{"formula": "TaAu5", "sg": "C2/m", "xc": "r2SCAN", "electric field gradient Vzz at Ta [×10²¹ V/m²]": -10.9, "asymmetry parameter of the electric field gradient at Ta": 0.79, "unsigned quadrupole coupling constant (QCC) of Ta [MHz]": 832, "highest Ta NQR frequency [MHz]": 166}
{"formula": "BaPdAuSn2", "sg": "P4/nmm", "xc": "r2SCAN", "real part of the dielectric function at 633 nm": -7.1, "imaginary part of the dielectric constant at a wavelength of 633 nm": 13}
{"formula": "LaCu5Al7", "sg": "Imm2", "xc": "r2SCAN", "L* value": 83, "color coordinate a*": 0.00, "b* value": -1, "CIE 1976 a,b chroma": 1}
{"formula": "rhombohedral PaPt2Zn", "sg": "R-3m, no. 166", "xc": "r2SCAN", "L* value": 78, "color coordinate a*": 0.00, "b* value": 1, "CIE 1976 a,b chroma": 1}
{"formula": "monoclinic Cs2ScBiTe4", "sg": "P2/m, no. 10", "xc": "PET-MAD-S 1.6 (machine-learned potential)", "cell volume per atom [Å³ per atom]": 38.8}
{"formula": "orthorhombic BaSrAu2As2", "sg": "Pmma, no. 51", "case": "start: HSE06", "xc": "G0W0 from HSE06 with spin-orbit coupling", "energy margin of the topological classification (G0W0) [eV]": 0.70, "signed inversion gap at the G0W0 level (negative when bands are inverted) [eV]": -0.79, "lasting inversion energy E_inv at the G_0W_0 level [eV]": -0.70}
{"formula": "AgScS2", "sg": "P-3m1", "case": "self-trapped hole", "xc": "r2SCAN", "remark": "no self-trapped carrier was found", "trapping energy [eV]": 0.00}
{"formula": "orthorhombic Bi4O4I3Cl", "sg": "Amm2, no. 38", "xc": "r2SCAN+rVV10", "effective hole mass parallel to b [m_e]": 0.45, "hole effective mass along [100] [m_e]": 0.73}
{"formula": "monoclinic Hf(Se2O5)(SeO4)", "sg": "Cc, no. 9", "xc": "r2SCAN", "electron effective mass at 3° from the a axis [m_e]": 4.0, "effective electron mass in the b direction [m_e]": 4.0, "electron effective mass along a direction 3° from the reciprocal axis c* [m_e]": 11}
{"formula": "SrZnO2", "sg": "P3121", "xc": "r2SCAN", "shear modulus G [GPa]": 32.8, "elastic modulus [GPa]": 88.9, "Poisson's ratio σ": 0.36, "volumetric mass density [g cm⁻³]": 5.06, "bulk modulus B [GPa]": 102, "universal anisotropic index": 0.10}
{"formula": "triclinic CaLa5Si12ON21", "sg": "P1, no. 1", "xc": "r2SCAN+U ΔSCF, scaled to measurement", "estimated lowest 4f→5d absorption energy of Ce³⁺ [eV]": 2.72}
{"formula": "monoclinic MgAlO(PO4)", "sg": "P21/c, no. 14", "case": "negative charge carriers (e⁻)", "xc": "r2SCAN+SOC", "Seebeck coefficient at 600 K and a carrier concentration of 1e+18 cm⁻³ [μV/K]": -493, "Seebeck coefficient at 600 K and a carrier concentration of 1e+19 cm⁻³ [μV/K]": -297, "Seebeck coefficient at 600 K and a carrier concentration of 1e+20 cm⁻³ [μV/K]": -124}
{"formula": "Heusler Pd2HfAl", "sg": "Fm-3m", "xc": "r2SCAN", "ωp [eV]": 4.91, "root-mean-square Fermi velocity [×10⁵ m/s]": 5.27, "product of resistivity and mean free path [×10⁻¹⁶ Ω m²]": 11.1}
{"formula": "CaPu2Cl8", "sg": "C2/m", "xc": "r2SCAN+rVV10", "magnetization M [Bohr magnetons per atom]": 0.00}
{"formula": "tetragonal Y2RhIr3P4", "sg": "P-4m2, no. 115", "xc": "r2SCAN", "bulk modulus B0 [GPa]": 194}
{"formula": "trigonal Hf2NbC3", "sg": "P-3m1, no. 164", "xc": "LDA", "average DOS within approximately ±0.4 eV of the Fermi level [states/eV per atom]": 0.258}
{"formula": "orthorhombic Ca5Zr3F22", "sg": "P21212, no. 18", "case": "at T = 300 K", "xc": "r2SCAN", "third-order anharmonic force in classically sampled thermal configurations as a percent of the harmonic force": 16, "percent of heat-carrying phonon scattering due to four-phonon processes": 16, "coherence contribution to lattice thermal conductivity in percent": 58}
{"formula": "CsHoSiS4", "sg": "P212121", "case": "at 600 K", "xc": "r2SCAN+rVV10", "third-order anharmonic force in classically sampled thermal configurations as a percent of the harmonic force": 24, "percent of heat-carrying phonon scattering due to four-phonon processes": 17, "coherence contribution to lattice thermal conductivity in percent": 26}
{"formula": "orthorhombic CsRbGa2As2O7", "sg": "Imm2, no. 44", "xc": "r2SCAN", "electric field gradient Vzz at As [×10²¹ V/m²]": -24.3, "asymmetry parameter of the electric field gradient at As": 0.06, "unsigned quadrupole coupling constant (QCC) of As [MHz]": 183, "highest As NQR frequency [MHz]": 91.4}
{"formula": "rhombohedral HgCN2 (mercury(II) cyanamide)", "sg": "R-3m, no. 166", "xc": "r2SCAN", "cell volume per atom [Å³ per atom]": 14.2, "experimental value": "HgCN2 (P21/c): volume 15.25 Å³/atom (diffraction)"}
{"formula": "tetragonal AgZn2MnSe4", "sg": "I-42m, no. 121", "xc": "r2SCAN+SOC", "orbital moment μL of Ag for spins parallel to the c axis [μB]": 0.002, "silver orbital moment m_orb for S ∥ a [μB]": 0.007}
{"formula": "monoclinic Ag2HgGeS4", "sg": "Pc, no. 7", "xc": "r2SCAN+SOC", "remark": "The undoped crystal's own electrons and holes change the coefficient by 10 μV/K or more up to 10¹⁹ per cm³ at 900 K, and the second set's often at heavier doping and lower temperature too. Those values hang on the gap, and on giving electrons and holes the same relaxation time. r2SCAN usually makes a gap too narrow. HSE06 gives these bands a gap of 1.54 eV", "undoped electrical conductivity over relaxation time at 600 K [×10¹⁸ per Ω m s]": 0.0013, "undoped electrical conductivity over relaxation time at 900 K [×10¹⁸ per Ω m s]": 0.040}
{"formula": "monoclinic YAs3O9", "sg": "Cc, no. 9", "xc": "r2SCAN", "remark": "signs depend on the cell's orientation", "r42 (ionic) [pm/V]": -0.82, "r23 (ionic) [pm/V]": -0.81, "r33 (ionic) [pm/V]": 0.65, "r11 (ionic) [pm/V]": -0.53, "r13 (ionic) [pm/V]": 0.64, "r62 (ionic) [pm/V]": 0.39}
{"formula": "orthorhombic SrGaS3", "sg": "Pbca, no. 61", "xc": "r2SCAN", "volumetric mass density [g cm⁻³]": 3.58, "formation energy with respect to competing phases [meV/atom]": 27, "cohesive energy per atom [eV per atom]": 4.13}
{"formula": "cubic Mg3Al2Si3O12", "sg": "Ia-3d, no. 230", "case": "H at an interstitial site (H(i)), in the growth regime where the defect forms most readily", "xc": "r2SCAN with HSE06 band edges", "defect formation energy at mid-gap [eV]": 1.57}
{"formula": "orthorhombic PbHg4Se5", "sg": "Imm2, no. 44", "case": "constrained to the PbHg4S5 lattice", "xc": "GW (G0W0 from r2SCAN)", "remark": "doubtful: a control may not isolate what it is meant to, or may not be quite as described", "calculated direct band gap [eV]": 1.227}
{"formula": "cubic Nb3Ge(110) contact on cubic PbSe(110)", "xc": "r2SCAN+rVV10 with HSE06 band edges", "remark": "this method failed a lab check: a barrier's change between two metals on one substrate", "p-SBH [eV]": 0.511}
{"formula": "CsH3P2O6", "sg": "P-1", "xc": "r2SCAN", "C45 [GPa]": 0.7, "C46 [GPa]": -1.0, "C56 [GPa]": 3.0}
{"formula": "tetragonal Ba3Y2F12", "sg": "P4/mbm, no. 127", "xc": "an estimate of Ce³⁺'s light (PBEsol ΔSCF and a learned potential's force constants)", "estimated Ce³⁺ Stokes shift [eV]": 0.23, "estimated bandwidth of each component of the Ce³⁺ emission doublet at 300 K [meV]": 190}
{"formula": "tetragonal TaW7", "sg": "P4/mmm, no. 123", "case": "dilute Si dopant", "xc": "r2SCAN", "remark": "it replaces W", "solution energy at the solubility limit [eV]": 1.50, "volume change [Å³ per solute atom]": -3.2}
{"formula": "monoclinic Rb6Cu4Pd5S12", "sg": "C2/m, no. 12", "xc": "HSE06", "calculated min. direct gap [eV]": 1.46}
{"formula": "rhombohedral CsRb2LaCl6", "sg": "R3, no. 146", "xc": "r2SCAN+rVV10", "enthalpy of formation [eV per atom]": -2.49}